{"formula": "AcBr₃", "sg": "P6₃/m, No. 176", "case": "at 300 kelvin", "xc": "r2SCAN+rVV10", "median mean free path Λ of thermal energy carriers [nm]": 18, "median heat-carrier speed [km/s]": 1.5, "median heat-carrier lifetime [ps]": 9.6}
{"formula": "Ag2ZnSnTeS3", "sg": "Cm", "case": "holes", "xc": "r2SCAN with spin–orbit coupling", "remark": "The undoped crystal's own electrons and holes change the coefficient by 10 μV/K or more up to 10¹⁹ per cm³ at 600 K and up to 10²⁰ at 900 K, and the second set's often at heavier doping and lower temperature too. Those values, of which some even have their sign reversed, hang on the gap, and on giving electrons and holes the same relaxation time. r2SCAN usually makes a gap too narrow. HSE06 gives these bands a gap of 0.89 eV", "thermopower at 900 K for a doping level of 1e+18 cm⁻³ [μV/K]": -98, "thermopower at 900 K for a doping level of 1e+19 cm⁻³ [μV/K]": 50, "thermopower at 900 K for a doping level of 1e+20 cm⁻³ [μV/K]": 318, "thermopower at 900 K for a doping level of 1e+21 cm⁻³ [μV/K]": 142}
{"formula": "film of I4̄2d cadmium tin arsenide (101) on I4̄2d zinc tin antimonide (101)", "xc": "r2SCAN+rVV10 with HSE06 band edges", "remark": "not checked against measurements", "ΔEv (CdSnAs₂ relative to ZnSnSb₂) [eV]": -0.48, "ΔEc (CdSnAs₂ relative to ZnSnSb₂) [eV]": -0.65}
{"formula": "Ga₀.₈₁₂₅Al₀.₁₈₇₅Sb/aluminum antimonide interface (substrate: Al₀.₉₃₇₅Ga₀.₀₆₂₅Sb(001))", "xc": "HSE06 with spin–orbit coupling", "ΔEc (AlSb relative to Ga0.8125Al0.1875Sb) [eV]": 0.427, "ΔEv (Ga0.8125Al0.1875Sb relative to AlSb) [eV]": 0.412, "calculated band gap of Ga0.8125Al0.1875Sb [eV]": 0.698, "calculated band gap of AlSb [eV]": 1.537}
{"formula": "silver (111) bonded to hafnium oxide (001) (tetragonal zirconia type)", "xc": "r2SCAN+rVV10", "remark": "this method failed a lab check: a work of adhesion's change between two substrates", "interface separation energy [J m⁻²]": 0.630, "min(W_sep, 2γ_metal) [J m⁻²]": 0.629, "angle of contact [degrees]": 119}
{"formula": "Ti2Ni2AlBi", "sg": "I-42d", "case": "N on Bi's site", "xc": "r2SCAN with HSE06 band edges", "number of unpaired electrons per defect of charge 0": 0.00, "number of unpaired electrons per defect of charge -1": 1}
{"formula": "(HCl)(HI)", "sg": "Cm", "xc": "r2SCAN+rVV10", "electron effective mass along a direction 3° from [101] [m_0]": 0.31, "electron effective mass along [010] [m_0]": 1.8, "electron effective mass along a direction 5° from [101̄] [m_0]": 2.0}
{"formula": "α-cristobalite SiO2", "sg": "P41212", "xc": "HSE06", "calculated smallest valence-to-conduction band separation at the same k-point [eV]": 7.41, "volumetric mass density [g/cm3]": 2.20, "signed distance to the hull of all other phases (positive above) [meV per atom]": -374, "experimental value": "density 2.3 g/cm³ (cristobalite, tetragonal); SiO2 (P42/mnm): optical gap 8.75 eV (single crystal, 290 K, optical absorption threshold)"}
{"formula": "Ni₂Pd₁₁Sn₃", "sg": "P4/mmm, No. 123", "case": "double counting: fixed, bands: r2scan, kelvin: 600", "xc": "r2SCAN+DMFT at 600 K with a fixed double counting", "minimum of the magnetic-ion character at the VBM and at the CBM (DMFT, 0 if gapless or if the gap is set by a wide band) [%]": 0.00}
{"formula": "Ni₁₅Zn₄Al", "sg": "P4/mmm, No. 123", "xc": "r2SCAN", "nickel 3d occupation number per atom": 8.9, "band center ε_3d − EF of occupied Ni states [eV]": -1.90, "zinc 3d occupation number per atom": 10, "band center ε_3d − EF of occupied Zn states [eV]": -7.26, "aluminum 3p occupation number per atom": 2.5, "band center ε_3p − EF of occupied Al states [eV]": -4.31}
{"formula": "Ir2MgAl", "sg": "P4/mmm", "xc": "PBEsol", "mean atomic volume [Å³/atom]": 13.9}
{"formula": "TiCuZn", "sg": "P6₃/mmc, No. 194", "xc": "WC", "density of electronic states g(E) within roughly 0.2 eV on either side of the Fermi level [states/eV per atom]": 0.670}
{"formula": "BaGePoO₆", "sg": "P6̄c2, No. 188", "xc": "r2SCAN", "NN Ge–O separation [angstrom]": 1.91, "NN Po–O separation [angstrom]": 2.05, "NN Ba–O separation [angstrom]": 2.71}
{"formula": "Nb2Ru3Sn2", "sg": "R3m", "case": "electrons", "xc": "HSE06 with spin–orbit coupling", "maximum power factor divided by relaxation time at room temperature [×10¹⁰ W/(m K² s)]": 7.4, "maximum power factor divided by relaxation time at 600 K [×10¹⁰ W/(m K² s)]": 19, "maximum power factor divided by relaxation time at 900 K [×10¹⁰ W/(m K² s)]": 29}
{"formula": "CaNiPuS₃", "sg": "Cmcm, No. 63", "xc": "r2SCAN", "Ca-site Vzz [×10²¹ V/m²]": -1.63, "electric field gradient asymmetry η at the calcium nucleus": 0.97, "magnitude of the Ca quadrupole coupling constant [MHz]": 1.61, "highest nuclear quadrupole resonance frequency of calcium [MHz]": 0.310, "Ni-site Vzz [×10²¹ V/m²]": -2.07, "electric field gradient asymmetry η at the nickel nucleus": 0.90}
{"formula": "rock-salt HfN", "case": "uniaxial strain ε = +1.2% along [111]", "xc": "HISS+SOC", "density of electronic states g(E) within roughly 0.2 eV on either side of the Fermi level [states/eV per atom]": 0.246, "average band velocity magnitude at EF [10⁵ m/s]": 12.81, "strain energy per atom [meV per atom]": 1.661, "uniaxial normal stress (compression negative) [GPa]": 3.959}
{"formula": "Sr₃W₂O₉", "sg": "R3̄c, No. 167", "xc": "r2SCAN", "distance to the convex hull [meV per atom]": 70, "cohesive energy (E_coh) [eV per atom]": 6.21, "volumetric mass density [g/cm3]": 6.89, "formation energy with SOC [eV per atom]": -2.858}
{"formula": "TiWCoCu", "sg": "Pmmm, No. 47", "xc": "OFR2", "density of electronic states g(E) within roughly 0.2 eV on either side of the Fermi level [states/eV per atom]": 0.875, "average band velocity magnitude at EF [10⁵ m/s]": 3.779}
{"formula": "TaNiRh₂", "sg": "P4/mmm, No. 123", "xc": "r2SCAN", "Im ε_inter at ħω = 3 eV": 31, "Im ε_inter at ħω = 5 eV": 9.7}
{"formula": "Au2SnS3", "sg": "Cmc21", "xc": "r2SCAN+rVV10", "bulk modulus K [GPa]": 23}
{"formula": "La₄NS₃", "sg": "Cmmm, No. 65", "xc": "r2SCAN", "density of states at the Fermi level [per eV per atom]": 0.43}
{"formula": "Al₂Se₃", "sg": "Cc, No. 9", "case": "Seᵢ, under the most favorable growth conditions for the defect", "xc": "r2SCAN with HSE06 band edges", "remark": "further charges may be stable", "charge-state 0 formation energy (EF at the VB maximum) [eV]": 1.30, "charge-state -2 formation energy (EF at the VB maximum) [eV]": 4.79}
{"formula": "CaMn₂SnO₆", "sg": "R3, No. 146", "case": "at 600 kelvin", "xc": "r2SCAN+U", "wavenumber below which modes carry 50% of the heat in a polycrystal with 100 nm grains [cm⁻¹]": 83, "wavenumber below which modes carry 90% of the heat in a polycrystal with 100 nm grains [cm⁻¹]": 200}
{"formula": "CaLa₄Te₅", "sg": "I4/mmm, No. 139", "case": "neutral La_Ca, simulation box of 50 atoms", "xc": "HSE03", "density of electronic states g(E) within roughly 0.4 eV on either side of the Fermi level [states/eV per atom]": 0.486}
{"formula": "Bi₄Te₄SeS", "sg": "P2/m, No. 10", "xc": "r2SCAN+D3(BJ)", "electron effective mass [m_0]": 0.11}
{"formula": "MgZn₃S₂Te₂", "sg": "R3m, No. 160", "xc": "PET-OMAD-S (machine-learned potential)", "heat of formation [eV per atom]": -0.71}
{"formula": "CsRb2PuCl8", "sg": "P2/m", "xc": "r2SCAN+rVV10", "electron density-of-states effective mass [m_0]": 12, "effective density of states in the conduction band at room temperature [per cm³]": 1.1e+21, "splitting between the lowest CB and the next like-spin CB [eV]": 0.50, "DOS effective mass m*_DOS (holes) [m_0]": 13, "hole effective density of states (Nv) at room temperature [per cm³]": 1.1e+21, "VB1–VB2 splitting in the spin channel of the VBM [eV]": 0.17}
{"formula": "BiO2", "sg": "C2/c", "case": "interstitial H", "xc": "r2SCAN with HSE06 band edges", "remark": "further charges may be stable", "charge-state transition level (+/-) referenced to the VBM [eV]": 2.23, "charge-state transition level (+/-) under the CBM [eV]": 0.12}
{"formula": "R-MnO₂", "xc": "r2SCAN+U", "second-order elastic constant C44 [GPa]": 74.9, "second-order elastic constant C55 [GPa]": 87.3, "second-order elastic constant C66 [GPa]": 148}
{"formula": "TlBr2I", "sg": "P63/mmc", "xc": "AM05", "mean atomic volume [Å³/atom]": 50.2}
{"formula": "Sr₂Zn₂As₃", "sg": "C2/m, No. 12", "xc": "r2SCAN+rVV10", "bulk modulus K [GPa]": 57}
{"formula": "UBr₃F", "sg": "C2/m, No. 12", "xc": "r2SCAN+D4", "sliding energy barrier [meV Å⁻²]": 3.10, "sliding barrier ΔE_slide (larger value if there are two inequivalent gaps) [meV Å⁻²]": 3.10}